First-principles data

Task: estimate the HSE06+D3 result for Se2 Te1 (space group C2) (-0.8% uniaxial strain along [010]).
Answer: lattice parameter a 8.050 Å, b-axis lattice constant 4.342 Å, c lattice constant 5.211 Å, crystallographic density Dx 5.209 g/cm^3, ⟨dNN⟩ 2.441 Å and shortest Se–neighbor distance in the first coordination shell 2.380 Å

As measured, CHN5O3 (Cc) has a = 7.995, b = 9.14, c = 6.227 Å (single crystal, 173 K, single-crystal X-ray diffraction, on the paper's own axes).
Q: What does HSE06+D3 give for CHN5O3 (space group Cc)?
A: The lattice parameter a is 8.020 Å, the c lattice constant is 6.315 Å, the crystallographic density Dx is 1.917 g/cm^3, the ⟨dNN⟩ is 1.221 Å and the β (conventional cell) is 100.2 deg.